Compound & Symmetry & Theory & Result & lab value \\
\hline
tetragonal Sc2IrO6 & P4_2/mnm, #136 & r2SCAN & equilibrium volume at 300 K 11.77 Å^3/atom; theoretical density at a temperature of 300 K 5.93 g/cc; bulk modulus without zero-point or thermal effects 194 GPa; modulus of hydrostatic compression at a temperature of 0 K 189 GPa; modulus of hydrostatic compression at a temperature of 300 K 188 GPa; Cp at 300 K 171.0 J/(mol K) & - \\
orthorhombic ZrGe2 & Cmcm, #63 & r2SCAN & equilibrium volume at 300 K 18.44 Å^3/atom; theoretical density at a temperature of 300 K 7.10 g/cc; bulk modulus without zero-point or thermal effects 115 GPa; modulus of hydrostatic compression at a temperature of 0 K 114 GPa; modulus of hydrostatic compression at a temperature of 300 K 111 GPa; Cp at 300 K 72.3 J/(mol K) & volume = 17.78 Å³/atom (diffraction) \\
orthorhombic GeSe2 & Fdd2, #43 & r2SCAN+rVV10 & equilibrium volume at 300 K 29.49 Å^3/atom; theoretical density at a temperature of 300 K 4.33 g/cc; bulk modulus without zero-point or thermal effects 20 GPa; modulus of hydrostatic compression at a temperature of 0 K 20 GPa; modulus of hydrostatic compression at a temperature of 300 K 18 GPa; Cp at 300 K 70.5 J/(mol K) & GeSe2 (amorphous): density = 4.16 g/cm³ (293 K); GeSe2 (phase not stated): heat capacity = 71.7 J/(mol K) (298.15 K, adiabatic calorimetry) \\
monoclinic Sc2Se2S & C2/m, #12 & r2SCAN & equilibrium volume at 300 K 23.46 Å^3/atom; theoretical density at a temperature of 300 K 3.96 g/cc; bulk modulus without zero-point or thermal effects 55 GPa; modulus of hydrostatic compression at a temperature of 0 K 54 GPa; modulus of hydrostatic compression at a temperature of 300 K 52 GPa; Cp at 300 K 117.5 J/(mol K) & - \\
CuAu-ordered CuInS2 & P-4m2 & r2SCAN & equilibrium volume at 300 K 21.44 Å^3/atom; theoretical density at a temperature of 300 K 4.70 g/cc; bulk modulus without zero-point or thermal effects 74 GPa; modulus of hydrostatic compression at a temperature of 0 K 72 GPa; modulus of hydrostatic compression at a temperature of 300 K 71 GPa; Cp at 300 K 92.4 J/(mol K) & CuInS2 (chalcopyrite, I-42d): density = 4.75 g/cm³, bulk modulus = 71.1 GPa; CuInS2 (I-42d): volume = 21.04 Å³/atom (diffraction) \\
YAP (YAlO3) & - & r2SCAN & equilibrium volume at 300 K 10.29 Å^3/atom; theoretical density at a temperature of 300 K 5.29 g/cc; bulk modulus without zero-point or thermal effects 209 GPa; modulus of hydrostatic compression at a temperature of 0 K 203 GPa; modulus of hydrostatic compression at a temperature of 300 K 201 GPa; Cp at 300 K 91.5 J/(mol K) & density = 5.37 g/cm³ (perovskite, single crystal), bulk modulus = 192 GPa, heat capacity = 91.3 J/(mol K) (298 K, quoted from Aggarwal et al.); YAlO3 (P63/mmc): volume = 12.34 Å³/atom (diffraction) \\
9R-BaMnO3 & - & r2SCAN+U & equilibrium volume at 300 K 13.16 Å^3/atom; theoretical density at a temperature of 300 K 6.06 g/cc; bulk modulus without zero-point or thermal effects 117 GPa; modulus of hydrostatic compression at a temperature of 0 K 113 GPa; modulus of hydrostatic compression at a temperature of 300 K 110 GPa; Cp at 300 K 99.5 J/(mol K) & volume = 12.93 Å³/atom (diffraction); BaMnO3 (β, hexagonal, P63/mmc): density = 6.11 g/cm³ (X-ray density) \\
ZnSb2O4 & P42/mbc & r2SCAN & equilibrium volume at 300 K 15.75 Å^3/atom; theoretical density at a temperature of 300 K 5.62 g/cc; bulk modulus without zero-point or thermal effects 53 GPa; modulus of hydrostatic compression at a temperature of 0 K 51 GPa; modulus of hydrostatic compression at a temperature of 300 K 49 GPa; Cp at 300 K 142.1 J/(mol K) & volume = 15.28 Å³/atom (diffraction) \\
hexagonal tungsten bronze-type AlF3 & - & r2SCAN & equilibrium volume at 300 K 12.43 Å^3/atom; theoretical density at a temperature of 300 K 2.81 g/cc; bulk modulus without zero-point or thermal effects 49 GPa; Cp at 300 K 74.8 J/(mol K); specific heat capacity at 300 K 0.889 J g⁻¹ K⁻¹ & volume = 12.36 Å³/atom (diffraction); AlF3 (R-3c): density = 3.07 g/cm³ (288 to 298 K), bulk modulus = 53.06 GPa (powder, 295 K, diamond-anvil X-ray diffraction), heat capacity = 75.1 J/(mol K) (298 K) \\
orthorhombic CrFeP & Pnma, #62 & r2SCAN & equilibrium volume at 300 K 11.58 Å^3/atom; theoretical density at a temperature of 300 K 6.63 g/cc; bulk modulus without zero-point or thermal effects 182 GPa; modulus of hydrostatic compression at a temperature of 0 K 177 GPa; modulus of hydrostatic compression at a temperature of 300 K 173 GPa; Cp at 300 K 63.9 J/(mol K) & volume = 11.55 Å³/atom (diffraction) \\
rock-salt CaS & - & r2SCAN & equilibrium volume at 300 K 23.43 Å^3/atom; theoretical density at a temperature of 300 K 2.56 g/cc; bulk modulus without zero-point or thermal effects 61 GPa; modulus of hydrostatic compression at a temperature of 0 K 60 GPa; modulus of hydrostatic compression at a temperature of 300 K 58 GPa; Cp at 300 K 46.8 J/(mol K) & volume = 23.03 Å³/atom (diffraction), density = 2.56 g/cm³ (296.75 K), bulk modulus = 56.7 GPa (oldhamite, XRD under pressure), heat capacity = 47.4 J/(mol K) (single crystal, 298 K) \\
Zn2Ti3O8 & P4332 & r2SCAN & equilibrium volume at 300 K 11.41 Å^3/atom; theoretical density at a temperature of 300 K 4.51 g/cc; bulk modulus without zero-point or thermal effects 140 GPa; modulus of hydrostatic compression at a temperature of 0 K 138 GPa; modulus of hydrostatic compression at a temperature of 300 K 137 GPa; Cp at 300 K 244 J/(mol K) & density = 4.52 g/cm³ (ordered spinel, X-ray density) \\
rhombohedral Y6MoO12 & R-3, #148 & r2SCAN & equilibrium volume at 300 K 13.62 Å^3/atom; theoretical density at a temperature of 300 K 5.27 g/cc; bulk modulus without zero-point or thermal effects 155 GPa; modulus of hydrostatic compression at a temperature of 0 K 151 GPa; modulus of hydrostatic compression at a temperature of 300 K 148 GPa; Cp at 300 K 382 J/(mol K) & - \\
bcc Mo & - & r2SCAN & equilibrium volume at 300 K 15.72 Å^3/atom; theoretical density at a temperature of 300 K 10.13 g/cc; bulk modulus without zero-point or thermal effects 272 GPa; modulus of hydrostatic compression at a temperature of 0 K 270 GPa; modulus of hydrostatic compression at a temperature of 300 K 267 GPa; Cp at 300 K 23.8 J/(mol K) & volume = 15.57 Å³/atom (diffraction), density = 10.22 g/cm³ (bcc, 293 K), bulk modulus = 272.5 GPa (bcc), heat capacity = 24.1 J/(mol K) (bcc, 293 K) \\
rhombohedral Zn2SiO4 & R-3, #148 & r2SCAN & equilibrium volume at 300 K 12.48 Å^3/atom; theoretical density at a temperature of 300 K 4.24 g/cc; bulk modulus without zero-point or thermal effects 137 GPa; modulus of hydrostatic compression at a temperature of 0 K 135 GPa; modulus of hydrostatic compression at a temperature of 300 K 135 GPa; Cp at 300 K 123.2 J/(mol K) & volume = 12.42 Å³/atom (diffraction), density = 4 g/cm³ (willemite, specific gravity), heat capacity = 123.3 J/(mol K) (willemite, 298 K) \\
cubic SrGeO3 & Pm-3m, #221 & r2SCAN & equilibrium volume at 300 K 11.17 Å^3/atom; theoretical density at a temperature of 300 K 6.19 g/cc; bulk modulus without zero-point or thermal effects 193 GPa; modulus of hydrostatic compression at a temperature of 0 K 185 GPa; modulus of hydrostatic compression at a temperature of 300 K 180 GPa; Cp at 300 K 102.0 J/(mol K) & bulk modulus = 194 GPa (powder X-ray diffraction in a diamond anvil cell); SrGeO3 (C2/c): volume = 15.91 Å³/atom (293 K, diffraction); SrGeO3 (triclinic, P-1): density = 4.47 g/cm³ (direct density measurement) \\
zircon-type LuVO4 & I41/amd & r2SCAN & equilibrium volume at 300 K 12.83 Å^3/atom; theoretical density at a temperature of 300 K 6.25 g/cc; bulk modulus without zero-point or thermal effects 150 GPa; modulus of hydrostatic compression at a temperature of 0 K 147 GPa; modulus of hydrostatic compression at a temperature of 300 K 146 GPa; Cp at 300 K 111.6 J/(mol K) & volume = 12.80 Å³/atom (298 K, diffraction), density = 6.23 g/cm³ (zircon type), bulk modulus = 147 GPa (powder, high-pressure X-ray diffraction in methanol-ethanol) \\
D019 WCo3 & - & r2SCAN & equilibrium volume at 300 K 11.61 Å^3/atom; theoretical density at a temperature of 300 K 12.90 g/cc; bulk modulus without zero-point or thermal effects 248 GPa; modulus of hydrostatic compression at a temperature of 0 K 243 GPa; modulus of hydrostatic compression at a temperature of 300 K 238 GPa; Cp at 300 K 94.4 J/(mol K) & volume = 11.69 Å³/atom (diffraction) \\
orthorhombic CrWO4 & Cmmm, #65 & r2SCAN+U & equilibrium volume at 300 K 10.77 Å^3/atom; theoretical density at a temperature of 300 K 7.71 g/cc; bulk modulus without zero-point or thermal effects 242 GPa; modulus of hydrostatic compression at a temperature of 0 K 236 GPa; modulus of hydrostatic compression at a temperature of 300 K 235 GPa; Cp at 300 K 108.6 J/(mol K) & - \\
cubic LaY3O6 & Ia-3, #206 & r2SCAN & equilibrium volume at 300 K 15.89 Å^3/atom; theoretical density at a temperature of 300 K 5.24 g/cc; bulk modulus without zero-point or thermal effects 143 GPa; modulus of hydrostatic compression at a temperature of 0 K 140 GPa; modulus of hydrostatic compression at a temperature of 300 K 138 GPa; Cp at 300 K 208 J/(mol K) & - \\
marcasite-type RuSb2 & Pnnm & r2SCAN & equilibrium volume at 300 K 21.66 Å^3/atom; theoretical density at a temperature of 300 K 8.81 g/cc; bulk modulus without zero-point or thermal effects 124 GPa; modulus of hydrostatic compression at a temperature of 0 K 122 GPa; modulus of hydrostatic compression at a temperature of 300 K 120 GPa; Cp at 300 K 71.7 J/(mol K) & volume = 21.05 Å³/atom (diffraction), density = 9.063 g/cm³ (loellingite, 298 K) \\
cubic ordered In0.875Al0.125Sb & F-43m, #216 & r2SCAN+rVV10 & equilibrium volume at 300 K 34.09 Å^3/atom; theoretical density at a temperature of 300 K 5.49 g/cc; bulk modulus without zero-point or thermal effects 47 GPa; modulus of hydrostatic compression at a temperature of 0 K 47 GPa; modulus of hydrostatic compression at a temperature of 300 K 46 GPa; Cp at 300 K 48.2 J/(mol K) & - \\
HoNiC2 & Amm2 & r2SCAN & equilibrium volume at 300 K 11.98 Å^3/atom; theoretical density at a temperature of 300 K 8.58 g/cc; bulk modulus without zero-point or thermal effects 164 GPa; modulus of hydrostatic compression at a temperature of 0 K 160 GPa; modulus of hydrostatic compression at a temperature of 300 K 157 GPa; Cp at 300 K 76.8 J/(mol K) & volume = 11.90 Å³/atom (diffraction) \\
double perovskite Sr2AlTaO6 & Fm-3m & r2SCAN & equilibrium volume at 300 K 11.94 Å^3/atom; theoretical density at a temperature of 300 K 6.67 g/cc; bulk modulus without zero-point or thermal effects 188 GPa; modulus of hydrostatic compression at a temperature of 0 K 184 GPa; modulus of hydrostatic compression at a temperature of 300 K 181 GPa; Cp at 300 K 196 J/(mol K) & - \\